DFT results

crystal & space group & system & method & remark & result & expt. \\
\hline
Sn-Ga-Hf-Si-O glass (cation ratio Sn:Ga:Hf:Si = 62:20:10:8) & - & - & r²SCAN+rVV10 & a learned potential made the glass & lattice vibrational entropy at 300 K 2.31 k_B per atom; E_ZPE 72.0 meV atom⁻¹ & - \\
In8 Li4 Sr1 & I4/mmm, no. 139 & - & DFT (r2SCAN) & - & convex hull distance ΔE_hull 34 meV atom⁻¹; cohesive energy of the solid 2.46 eV atom⁻¹; Fermi-level density of states 0.31 per eV per atom; unenhanced Sommerfeld coefficient γ 9.6 mJ/(mol K²); density ρ 5.83 g cm⁻³ & - \\
Ni1 Ru2 V1 & P4/mmm, no. 123 & - & DFT (r2SCAN) & - & convex hull distance ΔE_hull 26 meV atom⁻¹; cohesive energy of the solid 5.66 eV atom⁻¹; Fermi-level density of states 0.90 per eV per atom; unenhanced Sommerfeld coefficient γ 8.44 mJ/(mol K²); density ρ 10.3 g cm⁻³ & - \\
Ir1 K2 O7 Sm2 & R-3c, no. 167 & - & DFT (r2SCAN) & - & lattice vibrational entropy at 50 K 26 J/(mol K); lattice vibrational entropy at 100 K 89 J/(mol K); lattice vibrational entropy at 200 K 203 J/(mol K); lattice vibrational entropy at 298 K 293 J/(mol K); lattice vibrational entropy at 600 K 480 J/(mol K); lattice vibrational entropy at 1000 K 628 J/(mol K) & - \\
Nb4ZnC2S & P-6m2 & - & DFT (r2SCAN) & - & convex hull distance ΔE_hull 52 meV atom⁻¹; cohesive energy of the solid 6.36 eV atom⁻¹; Fermi-level density of states 0.49 per eV per atom; unenhanced Sommerfeld coefficient γ 9.28 mJ/(mol K²); density ρ 7.25 g cm⁻³ & - \\
Mo2 V1 W5 & I4/mmm, no. 139 & - & DFT (r2SCAN) & - & convex hull distance ΔE_hull 11 meV atom⁻¹; cohesive energy of the solid 7.02 eV atom⁻¹; Fermi-level density of states 0.43 per eV per atom; unenhanced Sommerfeld coefficient γ 8.08 mJ/(mol K²); density ρ 15.58 g cm⁻³; SOC-corrected formation energy -0.042 eV atom⁻¹ & - \\
Ni5 Ru1(010) surface & Pmmn, no. 59 & 3.7 Å film & PBEsol+DMFT & - & Sommerfeld coefficient 79.56 mJ/(mol K²) & - \\
Mn2 Ta1 V1 & Cmmm, no. 65 & - & PBEsol+DMFT & - & Sommerfeld coefficient 3.540 mJ/(mol K²) & - \\
Ga4 In5 Mg1 & P4/mmm, no. 123 & - & DFT (r2SCAN) & - & convex hull distance ΔE_hull 121 meV atom⁻¹; cohesive energy of the solid 2.43 eV atom⁻¹; Fermi-level density of states 0.42 per eV per atom; unenhanced Sommerfeld coefficient γ 9.8 mJ/(mol K²); density ρ 6.47 g cm⁻³ & - \\
La5 Sc1 Y2 & Pbam, no. 55 & - & DFT (r2SCAN) & - & cohesive energy of the solid 3.94 eV atom⁻¹; Fermi-level density of states 1.13 per eV per atom; unenhanced Sommerfeld coefficient γ 21.28 mJ/(mol K²); density ρ 5.38 g cm⁻³ & - \\
silicon-antimony-tellurium glass (25 at.% Si, 7 at.% Sb and 68 at.% Te) & - & - & r²SCAN+rVV10 & a learned potential made the glass & lattice vibrational entropy at 300 K 5.23 k_B per atom; E_ZPE 27.4 meV atom⁻¹ & - \\
cobalt diarsenide (CoAs2) & P21/c, no. 14 & - & DFT (r2SCAN) & - & heat capacity at constant volume (50 K) 10.2 J/(mol K); heat capacity at constant volume (100 K) 36.0 J/(mol K); heat capacity at constant volume (200 K) 60.6 J/(mol K); heat capacity at constant volume (298 K) 67.8 J/(mol K); heat capacity at constant volume (600 K) 72.9 J/(mol K); heat capacity at constant volume (1000 K) 74.1 J/(mol K) & - \\
Zr6VGa2 & P-62m & - & DFT (r2SCAN) & - & convex hull distance ΔE_hull 63 meV atom⁻¹; cohesive energy of the solid 5.23 eV atom⁻¹; Fermi-level density of states 0.85 per eV per atom; unenhanced Sommerfeld coefficient γ 18.09 mJ/(mol K²); density ρ 6.56 g cm⁻³ & - \\
Ag6ZnIn3 & P21/m & - & DFT (r2SCAN) & - & convex hull distance ΔE_hull 27 meV atom⁻¹; cohesive energy of the solid 2.62 eV atom⁻¹; Fermi-level density of states 0.26 per eV per atom; unenhanced Sommerfeld coefficient γ 6.1 mJ/(mol K²); density ρ 9.45 g cm⁻³ & - \\
Cr4 Mn1 Te8 & R-3m, no. 166 & - & r²SCAN+rVV10 & - & convex hull distance ΔE_hull 24 meV atom⁻¹; cohesive energy of the solid 3.38 eV atom⁻¹; Fermi-level density of states 0.32 per eV per atom; unenhanced Sommerfeld coefficient γ 9.8 mJ/(mol K²); density ρ 6.27 g cm⁻³; SOC-corrected formation energy -0.424 eV atom⁻¹ & - \\
BaRhInGe & P4/nmm & - & DFT (r2SCAN) & - & convex hull distance ΔE_hull 108 meV atom⁻¹; cohesive energy of the solid 4.09 eV atom⁻¹; Fermi-level density of states 0.26 per eV per atom; unenhanced Sommerfeld coefficient γ 2.44 mJ/(mol K²); density ρ 6.48 g cm⁻³ & - \\
Al3 Cu1 Ni12 & P4/mmm, no. 123 & - & DFT (r2SCAN) & - & convex hull distance ΔE_hull 20 meV atom⁻¹; cohesive energy of the solid 4.71 eV atom⁻¹; Fermi-level density of states 0.64 per eV per atom; unenhanced Sommerfeld coefficient γ 24.0 mJ/(mol K²); density ρ 8.08 g cm⁻³ & - \\
As2 Co1 Ni1 Y1 & P4/nmm, no. 129 & - & PBEsol+DMFT & - & Sommerfeld coefficient 7.145 mJ/(mol K²) & - \\
Ti6BTe2 & P-62m & - & DFT (r2SCAN) & - & convex hull distance ΔE_hull 32 meV atom⁻¹; cohesive energy of the solid 4.88 eV atom⁻¹; Fermi-level density of states 1.08 per eV per atom; unenhanced Sommerfeld coefficient γ 22.95 mJ/(mol K²); density ρ 6.14 g cm⁻³; SOC-corrected formation energy -0.555 eV atom⁻¹ & - \\
Al1 Ga3 N4 & P-43m, no. 215 & - & DFT (r2SCAN) & - & heat capacity at constant volume (50 K) 11.2 J/(mol K); heat capacity at constant volume (100 K) 44.0 J/(mol K); heat capacity at constant volume (200 K) 97.6 J/(mol K); heat capacity at constant volume (298 K) 134.4 J/(mol K); heat capacity at constant volume (600 K) 178.4 J/(mol K); heat capacity at constant volume (1000 K) 191.2 J/(mol K) & - \\
Al2 Co1 Pd3 Pt3 & Cm, no. 8 & - & PBEsol+DMFT & - & Sommerfeld coefficient 8.091 mJ/(mol K²) & - \\
Ag1 Y6 Zn5 & Cmmm, no. 65 & - & DFT (r2SCAN) & - & convex hull distance ΔE_hull 2 meV atom⁻¹; cohesive energy of the solid 3.29 eV atom⁻¹; Fermi-level density of states 0.80 per eV per atom; unenhanced Sommerfeld coefficient γ 22.7 mJ/(mol K²); density ρ 5.86 g cm⁻³ & - \\
SrRhSn & P4/nmm & (100) surface, 6.7 Å film & PBEsol+DMFT & - & Sommerfeld coefficient 3.354 mJ/(mol K²) & - \\
Cu1 Mo3 & Cmmm, no. 65 & - & PET-OMAD-S (machine-learned potential) & - & minimum optical phonon frequency ω_min at the Γ point (imaginary modes negative) 64.52 cm-1; linear CTE α_avg (300 K) 7.802 ppm/°C; Grüneisen parameter at 300 K 1.998; heat capacity C_p at 300 K 94.88 J/(mol K); entropy S at T = 298.15 K 124.28 J/(mol K) & - \\
Al8 V5 & Cm, no. 8 & - & DFT (r2SCAN) & - & cohesive energy of the solid 4.26 eV atom⁻¹; Fermi-level density of states 0.42 per eV per atom; unenhanced Sommerfeld coefficient γ 12.7 mJ/(mol K²); density ρ 4.04 g cm⁻³ & Al8 V5 (I-43m): density 4.004 g/cm³ (X-ray) \\
Ag1 Ba2 Ga3 Zn4 & P-4m2, no. 115 & - & DFT (r2SCAN) & - & convex hull distance ΔE_hull 41 meV atom⁻¹; cohesive energy of the solid 2.47 eV atom⁻¹; Fermi-level density of states 0.38 per eV per atom; unenhanced Sommerfeld coefficient γ 8.9 mJ/(mol K²); density ρ 6.38 g cm⁻³ & - \\
C1 Sc6 Se2 & P21/c, no. 14 & - & DFT (r2SCAN) & - & convex hull distance ΔE_hull 56 meV atom⁻¹; cohesive energy of the solid 5.07 eV atom⁻¹; Fermi-level density of states 0.85 per eV per atom; unenhanced Sommerfeld coefficient γ 18.09 mJ/(mol K²); density ρ 4.13 g cm⁻³ & - \\
Ru6 V5 W1 & P2/m, no. 10 & - & DFT (r2SCAN) & - & convex hull distance ΔE_hull 80 meV atom⁻¹; cohesive energy of the solid 5.97 eV atom⁻¹; Fermi-level density of states 0.72 per eV per atom; unenhanced Sommerfeld coefficient γ 20.3 mJ/(mol K²); density ρ 10.59 g cm⁻³; SOC-corrected formation energy -0.206 eV atom⁻¹ & - \\
Ba2 Eu2 O1 Sb2 & I4/mmm, no. 139 & - & r²SCAN+rVV10 & - & convex hull distance ΔE_hull 0.0 meV atom⁻¹; cohesive energy of the solid 4.42 eV atom⁻¹; Fermi-level density of states 0.10 per eV per atom; unenhanced Sommerfeld coefficient γ 1.61 mJ/(mol K²); density ρ 6.31 g cm⁻³; SOC-corrected formation energy -1.900 eV atom⁻¹ & - \\
Ca2Mn2Rh2As3P & C2 & - & PBEsol+DMFT & - & Sommerfeld coefficient 17.60 mJ/(mol K²) & - \\
D022 VPt3 & I4/mmm & - & DFT (r2SCAN) & - & convex hull distance ΔE_hull 0.0 meV atom⁻¹; cohesive energy of the solid 5.95 eV atom⁻¹; Fermi-level density of states 0.72 per eV per atom; unenhanced Sommerfeld coefficient γ 6.80 mJ/(mol K²); density ρ 17.93 g cm⁻³; SOC-corrected formation energy -0.504 eV atom⁻¹ & formation enthalpy -110 kJ/mol (direct synthesis calorimetry at 1473 K) \\
MnAlTaO5 & P-1 & - & a learned potential, harmonic, on a structure that the potential relaxed and DFT didn't & - & first phononic band gap edge ratio from a machine-learned interatomic potential (upper/lower, 1 when there is no gap) 1.04; zero-point vibrational energy (ZPVE) from a machine-learning interatomic potential 72.9 meV atom⁻¹; harmonic lattice entropy at 298 K from ML force field phonons 154.4 J/(mol K) & - \\